{"formula": "triclinic Ba2Sr2Ca3 (010) surface", "sg": "P-1", "case": "t_film = 17.0 Å", "xc": "r²SCAN+SOC", "vacuum work function [eV]": 2.67}
{"formula": "orthorhombic VNi6Zn5", "sg": "Cmmm", "xc": "r2SCAN", "V 3d partial density of states at the Fermi level per eV per V atom": 1.50, "Ni 3d partial density of states at the Fermi level per eV per Ni atom": 0.61, "Zn 3d partial density of states at the Fermi level per eV per Zn atom": 0.009}
{"formula": "monoclinic GePN3", "sg": "P21", "case": "evaluated at temperature T = 600 K", "xc": "r2SCAN", "frequency ω at which the normalized cumulative κ_L of 100 nm grains reaches 50% [cm⁻¹]": 116, "frequency ω at which the normalized cumulative κ_L of 100 nm grains reaches 90% [cm⁻¹]": 230}
{"formula": "tetragonal Ca2Pt4GaSi3", "sg": "P-4m2", "xc": "r2SCAN", "magnitude of the Ga quadrupole coupling constant [MHz]": 13.5, "highest ν_NQR(Ga) [MHz]": 6.75}
{"formula": "Ag6AuBi", "sg": "P-6m2", "xc": "r2SCAN", "L*": 86, "a* value": 6, "b* (CIELAB color)": 0.00, "chroma in the CIE L*a*b* colour space": 6}
{"formula": "triclinic C14H10BrNS", "sg": "P-1", "xc": "r²SCAN+rVV10", "mean C Bader volume [Å^3]": 10.4, "mean H Bader volume [Å^3]": 6.7, "mean N Bader volume [Å^3]": 15.2, "mean S Bader volume [Å^3]": 25.8, "mean Br Bader volume [Å^3]": 35.9}
{"formula": "CdAl4Sb4S", "sg": "R3m", "case": "Al on Cd's site, in the growth that favours it most", "xc": "r²SCAN+rVV10 with HSE06 band edges", "formation energy at the VBM for charge state +1 [eV]": -0.04, "formation energy at the VBM for charge state 0 [eV]": 1.28, "formation energy at the VBM for charge state -1 [eV]": 2.98}
{"formula": "PtSTe on MoTe2", "xc": "r²SCAN+rVV10 with HSE06 band edges", "remark": "this method failed a lab check: barrier for holes", "E_v(MoTe2) - E_v(PtSTe) [eV]": -0.089}
{"formula": "P-4m2 Ga2AsP (100) [zincblende (110)]/I4/mmm Nd2O2Te (101)", "xc": "r²SCAN+rVV10", "W_sep [J m-2]": 0.55, "minimum atom–atom distance between film and substrate [angstrom]": 2.68, "dipole-induced potential shift at the interface [eV]": 1.52}
{"formula": "monoclinic PdTe2Se3", "sg": "Pm", "xc": "HISS+SOC", "electronic density of states near the Fermi level (within about 0.4 eV) [states/eV per atom]": 0.182}
{"formula": "rhombohedral KAcSeS", "sg": "R3m", "xc": "r²SCAN+rVV10", "effective mass of electrons [mₑ]": 0.58}
{"formula": "orthorhombic SbNO", "sg": "I212121", "xc": "PET-OMat-S (machine-learned potential)", "atomic volume [Å3/atom]": 20.6}
{"formula": "orthorhombic Zn2Ni11O13 (011) surface", "sg": "Immm", "case": "outermost layer half a layer of Ni, subsurface O, Ni, O, Zn, O, Ni, O, Ni, O, Ni, O and Ni", "xc": "r²SCAN+U", "outward shift δz of outer Ni atoms with respect to mid-slab [angstrom]": -0.10}
{"formula": "FeHf5Te3", "sg": "Pnma", "xc": "r2SCAN", "g(E_F) [per eV per atom]": 0.51}
{"formula": "zircon-type LuVO4", "case": "magnesium-for-lutetium substitution (Mg_Lu)", "xc": "r²SCAN with HSE06 band edges", "remark": "further charges may be stable", "zero-phonon energy for electron capture at a centre of charge 0 [eV]": 3.52, "reorganisation energy λ for electron capture by a centre of charge 0 [eV]": 0.72, "average phonon energy for electron capture in charge state 0 [meV]": 68, "classical electron capture barrier ΔE_b (initial charge 0) [eV]": 2.75, "photoluminescence peak energy for radiative recombination of a conduction-band electron with the defect in charge state 0 [eV]": 2.81}
{"formula": "monoclinic Ca2YNbO6", "sg": "P21/c", "case": "p-type conduction", "xc": "r²SCAN+SOC", "absolute Seebeck coefficient S(T = 300 K) at doping level N = 1e+18 cm⁻³ [μV/K]": 765, "absolute Seebeck coefficient S(T = 300 K) at doping level N = 1e+19 cm⁻³ [μV/K]": 567, "absolute Seebeck coefficient S(T = 300 K) at doping level N = 1e+20 cm⁻³ [μV/K]": 369, "absolute Seebeck coefficient S(T = 300 K) at doping level N = 1e+21 cm⁻³ [μV/K]": 176}
{"formula": "orthorhombic Y2Pd2Ge3", "sg": "Cmcm", "xc": "r2SCAN", "g(E_F) [per eV per atom]": 0.44}
{"formula": "K2PtAs2", "sg": "Cmcm", "xc": "r²SCAN+rVV10", "mean K Bader volume [Å^3]": 22.3, "mean Pt Bader volume [Å^3]": 24.7, "mean As Bader volume [Å^3]": 33.6}
{"formula": "Sc8InSe6S6", "sg": "C2/m", "xc": "r2SCAN", "atomic volume [Å3/atom]": 23.9}
{"formula": "MgZnCoF6", "sg": "P-31c", "xc": "r²SCAN+U", "energy above the ground-state hull [meV per atom]": 34, "ρ [g/cm³]": 4.35}
{"formula": "K3FeV2O8", "sg": "P-3m1", "xc": "r²SCAN+U", "energy above the ground-state hull [meV per atom]": 0.0, "ρ [g/cm³]": 3.28}
{"formula": "BeGeAs2", "sg": "I-42d", "case": "interstitial As, in the growth that favours it most", "xc": "r²SCAN with HSE06 band edges", "defect formation energy E^f for a mid-gap Fermi level [eV]": 3.86}
{"formula": "tetragonal K3MnO4", "sg": "I-42m", "xc": "r2SCAN", "atomic volume [Å3/atom]": 18.3}
{"formula": "rhombohedral Ge4Se3S", "sg": "R3m", "xc": "r²SCAN+rVV10", "computed bandgap energy [eV]": 0.28, "experimental value": "GeS0.25Se0.75 (alloy, Pnma): band gap = 1.27 eV (nanostructure, diffuse reflectance)"}
{"formula": "FeNiIr2", "sg": "I-4m2", "xc": "r2SCAN", "G [GPa]": 121, "Young modulus [GPa]": 317, "Poisson coefficient": 0.31, "ρ [g/cm³]": 16.1, "bulk modulus B [GPa]": 271, "A_U": 0.60}
{"formula": "cubic Au2Se", "sg": "Pn-3m", "xc": "HSE06", "computed bandgap energy [eV]": 2.90}
{"formula": "tetragonal CaPtAl (100) surface", "sg": "P4/nmm", "case": "t_film = 4.2 Å", "xc": "PBEsol", "remark": "doubtful", "electronic density of states near the Fermi level (within about 0.2 eV) [states/eV per atom]": 0.594}
{"formula": "hexagonal Sr3SbBO3", "sg": "P63/mmc", "xc": "r2SCAN", "heat of formation [eV/atom]": -2.59}
{"formula": "trigonal La2CN2O2", "sg": "P-3m1", "case": "using the Y2CN2O2 cell parameters", "xc": "r2SCAN", "average nearest-neighbour interatomic distance [angstrom]": 1.808, "avg. NN distance at the La site (7 neighbors) [angstrom]": 2.387}
{"formula": "monoclinic Cs3Pm2TmTe6", "sg": "C2/m", "xc": "r²SCAN+rVV10", "energy separation between the two highest valence bands [eV]": 0.00}
{"formula": "InLiO2", "sg": "P63/mmc", "case": "on the lattice of YLiO2", "xc": "r2SCAN", "effective mass of electrons [mₑ]": 0.31}
{"formula": "rhombohedral ZnSeF6", "sg": "R-3", "xc": "r²SCAN+rVV10", "atomic volume [Å3/atom]": 13.8}